Measured properties

Researchers measured CaO (Fm-3m, 8 atoms per cell, diffraction) and found that its unit-cell volume is 111.4 Å³. Researchers measured GdCo9Si4 (I4/mcm, 56 atoms per cell, polycrystal, 295 K, powder X-ray diffraction) and found that its unit-cell volume is 692.2 Å³. When HgLi (cP2, Pm-3m, Z = 1) is measured, the unit-cell volume is 35.94 Å³. When RbHoSe2 (R-3m, hexagonal axes, 12 atoms per cell, 153 K, X-ray diffraction) is measured, the unit-cell volume is 359.1 Å³. Researchers measured RbNiBr3 (2H-BaNiO3 type, P63/mmc, 10 atoms per cell) and found that its unit-cell volume is 284 Å³. Researchers measured Fe3Si (Fm-3m, Z = 4, diffraction) and found that its unit-cell volume is 179.8 Å³. Researchers measured LaIn6Ni3 (Pmmn, 20 atoms per cell, diffraction) and found that its unit-cell volume is 402.5 Å³. Researchers measured H5AuC5NClO (P-1, Z = 4, 150 K, diffraction) and found that its unit-cell volume is 717.4 Å³. Researchers measured Sm3GaFeS7 (P63, 24 atoms per cell, 293 K, diffraction) and found that its unit-cell volume is 506 Å³. When Nd2CdNi2 (P4/mbm, Z = 2, diffraction) is measured, the unit-cell volume is 213.3 Å³. When Ra (cI2, Im-3m, 2 atoms per cell, 298 K) is measured, the unit-cell volume is 136.4 Å³. Researchers measured TaSe2 (P63/mmc, 6 atoms per cell, powder XRD) and found that its unit-cell volume is 130.9 Å³. Researchers measured Bi (hexagonal axes, R-3m, hexagonal axes, 6 atoms per cell, 298 K, asymmetric X-ray film method) and found that its unit-cell volume is 212.3 Å³. When TlCu2P2O7 (Pbca, 96 atoms per cell, diffraction) is measured, the unit-cell volume is 1339 Å³. Researchers measured PrB2Ru3 (P6/mmm, Z = 1, diffraction) and found that its unit-cell volume is 79.91 Å³. When HfCo2Sn (Fm-3m, Z = 4, diffraction) is measured, the unit-cell volume is 240.4 Å³.